VMnNiPt (Pmmm) was studied in r²SCAN, where its states at the Fermi level equals 0.47 per eV per atom.

Experiment gives Ni3TeO6 (R3) a band gap of 2.6 eV (single crystal, optical transmittance). Within HSE, rhombohedral Ni3TeO6 (nickel orthotellurate) (No. 146) is found to have a calculated least direct gap of 3.45 eV and a calculated band gap with spin-orbit coupling of 3.36 eV.

hexagonal CsGdO2 (No. 194) was studied in r²SCAN, where its electron density of states mass equals 1.2 m_e, its effective density of conduction states at 300 K equals 3.3e+19 per cm³, its distance to the next conduction band of its spin equals 0.00 eV, its hole mass equals 7.2 m_e, its hole density of states mass equals 6.8 m_e and its effective density of valence states at 300 K equals 4.4e+20 per cm³.

monoclinic Mg2PtGe2 (No. 12) was studied in r²SCAN, where its bulk modulus equals 90 GPa.

The O_i defect in trigonal MgZnO2 (No. 156) was studied in HSE, where its transition level above valence band (+1/0) equals 0.64 eV, its transition level below conduction band (+1/0) equals 2.90 eV, its transition level above valence band (0/-2) equals 3.00 eV and its transition level below conduction band (0/-2) equals 0.54 eV.

Ga2Al2PBi3 (R3m) (on the lattice of Ga2Al2PSb3) was studied in HSE, where its calculated band gap equals 0.00 eV.

A slab cut parallel to the (110) plane of Cr4Al (thickness ≈ 9 Å, indexed as {310} in the underlying cubic cell) was studied in rev-vdW-DF2, where its work function equals 4.13 eV.

Within r²SCAN, orthorhombic YCuS2 (No. 62) (300 K) is found to have a lattice thermal conductivity of 1.8 W/(m K), an isotopically pure lattice thermal conductivity of 1.8 W/(m K), a lattice thermal conductivity in 100 nm grains of 1.3 W/(m K), a lattice thermal diffusivity of 0.96 mm²/s, an isochoric heat capacity of 1.85 MJ/(m³ K) and a heat capacity weighted anharmonic linewidth percent of frequency of 5.8.

A neutral Ag vacancy (11-fold site) in SrMgAg5 (I-4m2) (28-atom cell) was studied in r²SCAN, where its density of states within about 0.4 eV of the Fermi level equals 0.355 states/eV per atom.

the rutile ruthenium dioxide (110)/cubic lithium bromide (100) interface was studied in r2SCAN+rVV10, where its shortest distance across equals 1.90 Å and its interface dipole equals 0.212 eV.

Within r2SCAN + SOC, Hf5Fe4In (P4/mmm) is found to have an orbital moments (spins along a, In) of -0.002 μB.

Within r2SCAN with HSE06's shift, amorphous B46Si31Zr23 oxide (remark: a learned potential made the glass) is found to have a calculated Tauc gap of 5.812 eV and a refractive index at 633 nm of 1.646.

tetragonal Hf2Zr2MnFe3 (No. 99) (2/2 superlattice) was studied in GGA-PBEsol (remark: doubtful), where its largest spin moment on one atom equals 0.250 μB.

ScCrNi4 (F-43m) was studied in r2SCAN + SOC, where its orbital moments (spins along a, Cr) equals -0.019 μB and its orbital moments (spins along a, Ni) equals 0.034 μB.

hexagonal Ni2Ge (dinickel germanide) (No. 189) (-1% (0001) biaxial strain) was studied in r²SCAN, where its strain normal to the (0001) plane equals 1.998 %.

Within r²SCAN, cubic Y12Ru6Bi (No. 204) is found to have a field gradient Vzz (Y) of -7.02 ×10²¹ V/m², a field gradient's asymmetry (Y) of 0.24, a field gradient Vzz (Ru) of 12.2 ×10²¹ V/m², a field gradient's asymmetry (Ru) of 0.51, a quadrupole coupling size (Ru) of 136 MHz and a highest NQR line (Ru) of 39.0 MHz.

Experiment gives InTaO4 (P2/c) a bulk modulus of 179 GPa (powder, X-ray diffraction under pressure). Within PET-OMat-S (machine-learned potential), orthorhombic InTaO4 (indium tantalate) (No. 63) is found to have a bulk modulus of 69 GPa.

orthorhombic Ni2B (dinickel boride) (No. 70) was studied in r²SCAN, where its resistivity times mean free path along worst axis equals 16.5 ×10⁻¹⁶ Ω m².

The 189Os Mössbauer spectrum of Ca2AgOsO6 (R3) was studied in r²SCAN, where its isomer shift against a source of ¹⁸⁹Ir (Os) equals -1.58 mm/s.

Within r²SCAN, orthorhombic PbSbNO2 (No. 46) is found to have a mean electron effective mass of 1.07 m_e.

yellow-phase rubidium tin iodide was studied in HSE06, with r2SCAN's spin-orbit correction, where its calculated band gap in the photodiode equals 2.38 eV.

Within r²SCAN, orthorhombic La3TiN4 (No. 31) is found to have an electrons per atom (filled shells, La 5d) of 1.5, a band centre from the Fermi level (filled shells, La 5d) of -3.56 eV, an electrons per atom (filled shells, La 4f) of 0.2, a band centre from the Fermi level (filled shells, La 4f) of -3.03 eV, an electrons per atom (filled shells, Ti 3d) of 2.2 and a band centre from the Fermi level (filled shells, Ti 3d) of -3.89 eV.

Na2LiInBr6 (R3) was studied in r²SCAN, where its mean electron effective mass equals 0.74 m_e.

Within r2SCAN+rVV10, orthorhombic Na2SiO3 (sodium metasilicate) (No. 36) is found to have a calculated band gap of 4.61 eV.

Within an optimally tuned hybrid with spin-orbit coupling, tetragonal Sr4As2O (No. 139) is found to have a calculated band gap of 2.12 eV.

Rb3HgCl5 (I4/mcm) was studied in r2SCAN+rVV10, where its electrons per atom (filled shells, Rb 4p) equals 6.0, its band centre from the valence band top (filled shells, Rb 4p) equals -9.03 eV, its electrons per atom (filled shells, Hg 5d) equals 10, its band centre from the valence band top (filled shells, Hg 5d) equals -5.72 eV, its electrons per atom (filled shells, Cl 3p) equals 5.7 and its band centre from the valence band top (filled shells, Cl 3p) equals -1.43 eV.

tetragonal AcFePH (No. 129) was studied in r²SCAN, where its formation energy equals -0.86 eV/atom.

rhombohedral EuNi12B6 (No. 166) was studied in r2SCAN+U, where its mean spins with what they induce (Eu) equals 7.06 μB.

the (110) cubic TiWMoAl surface (No. 216) (8.8 Å thick film) was studied in r2SCAN+SOC, where its surface energy equals 2.29 J/m2.

orthorhombic Sc4C2As (No. 63) was studied in r²SCAN, where its mean Bader charge (Sc) equals 1.61 e, its mean Bader charge (C) equals -2.23 e and its mean Bader charge (As) equals -1.89 e.

Within r2SCAN + SOC, rhombohedral GeSe (germanium selenide) (No. 166) (remark: The undoped crystal's own electrons and holes change the coefficient by 10 μV/K or more up to 10¹⁹ per cm³ at 300 K, up to 10²⁰ at 600 K and up to 10²⁰ at 900 K, and the second set's often at heavier doping and lower temperature too. Those values, of which some even have their sign reversed, hang on the gap, and on giving electrons and holes the same relaxation time. r2SCAN usually makes a gap too narrow. HSE06 gives these bands a gap of 0.19 eV) is found to have a undoped carriers of each sign (300 K) of 8.7e+18 per cm³, a undoped carriers of each sign (600 K) of 3.4e+19 per cm³ and a undoped carriers of each sign (900 K) of 6.9e+19 per cm³.

rhombohedral Li4RaBi2 (No. 166) was studied in r2SCAN+rVV10, where its mean Bader charge (Li) equals 0.86 e, its mean Bader charge (Ra) equals 1.30 e and its mean Bader charge (Bi) equals -2.37 e.